r2SCAN shifted to the HSE06 gap run on O6 Rh1 Sr3 Y1 (#167) finished: ordinary refractive index at 589 nm = 2.04, nc(589 nm) = 2.16
r2SCAN with HSE06 band edges run on Ta3N5 (Cmcm), Sb on Ta's site, site 8f at 0 0.13 0.56, in equilibrium with the phases into which the crystal would decompose finished: defect formation energy at the valence band maximum (q = +2) = 4.12 eV, defect formation energy at the valence band maximum (q = 0) = 3.56 eV, defect formation energy at the valence band maximum (q = -1) = 6.12 eV, defect formation energy at the valence band maximum (q = -2) = 8.22 eV
r²SCAN run on O12 Sc6 Te1 (#148) finished: ab-plane hole mass = 5.4 m_0, effective mass of holes in the c direction = 3.1 m_0
HSE run on Cs2 Si1 Zn1 (#63), -3% (001) biaxial strain finished: calculated direct gap Eg,dir = 1.076 eV, hole conductivity effective mass (directional harmonic mean) = 0.578 m_0, ΔE vs. the undeformed cell = 5.804 meV atom⁻¹, mean in-plane normal stress in the tension-positive convention = -0.852 GPa
PET-OMAD-S+D3(BJ) (machine-learned potential) run on Cs2SrF4 (I4/mmm), -0.5% biaxial strain in the (001) plane finished: lowest q = 0 optical phonon frequency ν_opt (minus sign if imaginary) = 25.84 cm^-1
r²SCAN run on Br9 Li1 Mn2 Rb3 (#164) finished: Curie temp. = 281 K, molecular-field ordering temperature = 485 K, TCW = 485 K, magnon bandwidth W = 92 meV
r2SCAN+rVV10 run on O1 Rb4 Se1 (#70) finished: mean Bader charge on rubidium atoms = 0.75 e, mean Bader charge on oxygen atoms = -1.52 e, mean Bader charge on selenium atoms = -1.49 e
r²SCAN run on Ca3 Ga1 Zn2 (#123), +1% (100) biaxial strain finished: DOS near EF (about ±0.2 eV) = 0.497 states/eV per atom, ΔE vs. the undeformed cell = 0.979 meV atom⁻¹, mean in-plane normal stress in the tension-positive convention = 0.720 GPa
r²SCAN run on Be2 N3 P1 (#36) finished: ΔHf = -1.16 eV/atom
DFT-LDA run on BaHSI (P63mc) finished: lowest q = 0 optical phonon frequency ν_opt (minus sign if imaginary) = 30.70 cm^-1
r²SCAN run on Pd5AuIn4 (P4/mmm) finished: resistivity–mean free path product along the worst axis = 14.6 ×10⁻¹⁶ Ω m²
TM run on Al1 N1 Y3 (#221), +0.8% (111) biaxial strain finished: average volume per atom = 21.7 Å³/atom
r2SCAN+rVV10 run on OsP2(010) with a cubic ZrO2(110) overlayer finished: interfacial work of separation = 1.40 J/m², minimum atom–atom distance between film and substrate = 1.59 Å, interfacial dipole = -2.41 eV
r²SCAN run on Hf1 N2 Zn1 (#156), for T = 600 K finished: third-order force as a percentage of the second-order force for classical thermal displacements = 22, percent of heat-carrying phonon scattering due to four-phonon processes = 16, off-diagonal contribution to lattice thermal conductivity in percent = 9
r²SCAN run on Fe2 Ga1 Si1 (#123) finished: shear modulus = 124 GPa, modulus of elasticity = 316 GPa, Poisson's ratio ν = 0.28, crystal density = 8.00 g cm⁻³, B = 235 GPa, universal anisotropy index A^U = 0.23
r²SCAN run on Ir3 La1 Mn2 (#191) finished: Drude plasma frequency = 4.13 eV, RMS Fermi velocity = 4.58 ×10⁵ m/s, ρλ = 14.1 ×10⁻¹⁶ Ω m², ωp,min = 3.64 eV, largest principal plasma frequency = 4.97 eV, ρ0λ along the best axis = 9.73 ×10⁻¹⁶ Ω m²
HSE06+D3 run on B1 S1 (#164) finished: average volume per atom = 14.0 Å³/atom
DFT-LDA run on Ge1 Hg1 Se1 (#31), +3.6% (001) biaxial strain finished: average volume per atom = 25.3 Å³/atom
r²SCAN run on Ba1 Nb2 O6(001) surface (#20), top layer Ba2O2, then 3 O, from the bulk band edges finished: VBM depth below vacuum = 5.11 eV
r²SCAN run on Am1 C1 O5 Rb1 (#194) finished: me* (DOS) = 19 m_0, conduction-band effective DOS at 300 K = 2.1e+21 per cm³, separation between the lowest conduction band and the next one of the same spin = 0.01 eV, mh* = 1.9 m_0, DOS effective mass m*_DOS (holes) = 3.0 m_0, NV (300 K) = 1.3e+20 per cm³
r2SCAN+rVV10 run on MnF5 (P21), (021) surface, ending in F over half a plane of F, F, F (out of MnF), half a plane of F, Mn, half a plane of F, F, MnF3 (out of MnF4) and F, from the bulk band edges (remark: The electron affinity lies outside the usual range, so it may be wrong) finished: VBM depth below vacuum = 9.62 eV
r²SCAN run on Fe1 Pd1 Ti2 (#123) finished: density of states at the Fermi energy = 0.64 per eV per atom
GGA-PBEsol run on Ga1 Ir1 Sc1(10-10) surface (#189), 12.1 Å thick film finished: specific surface energy = 1.82 J/m²
r2SCAN + SOC run on Ge1 Sc2 Se4 (#227) (remark: The undoped crystal's own electrons and holes change the coefficient by 10 μV/K or more up to 10¹⁸ per cm³ at 600 K and up to 10¹⁹ at 900 K, and the second set's often at heavier doping and lower temperature too. Those values hang on the gap, and on giving electrons and holes the same relaxation time. r2SCAN usually makes a gap too narrow. HSE06 gives these bands a gap of 1.19 eV) finished: intrinsic Seebeck coefficient at 600 K = 145 μV/K, intrinsic Seebeck coefficient at 900 K = 146 μV/K
r2SCAN+rVV10+SOC run on Ba2 Cl2 Mg1 Se2 (#139) finished: average volume per atom = 30.1 Å³/atom
r²SCAN run on Co1 Ga3 Ti2 (#194) finished: avg. Bader vol. (Ti) = 11.9 Å³, avg. Bader vol. (Co) = 14.7 Å³, avg. Bader vol. (Ga) = 15.9 Å³
r2SCAN+rVV10 run on KAuBr2Cl2 (C2/c) finished: elastic stiffness C11 = 27.8 GPa, elastic stiffness C12 = 11.7 GPa, elastic stiffness C13 = 10.6 GPa, elastic stiffness C22 = 20.8 GPa, elastic stiffness C23 = 17.0 GPa, elastic stiffness C33 = 23.6 GPa
a hybrid's calculation of manganese's light (HSE06 ΔSCF on r2SCAN+U's structure, scaled to measurement) run on Mg1 O6 Sb2 (#162) finished: luminescence energy of divalent manganese = 2.209 eV
HSE run on O2 Te1 Y2 (#139), chlorine substituting for oxygen (ClO) finished: donor level (+/0) above Ev = 1.60 eV, donor level (+/0) below Ec = 0.05 eV
r²SCAN run on La2MnC2 (C2/m) finished: elastic stiffness C46 = -4.8 GPa
r2SCAN with HSE06 band edges run on CuInSiS4 (I-4), In on Si's site (remark: further charges may be stable) finished: full width at half maximum of the emission band at 300 K for electron capture at charge 0 = 0.28 eV
HSE run on 4H-SiC, germanium substituting for silicon (GeSi) finished: net spin moment at charge 0 = 0 Bohr magnetons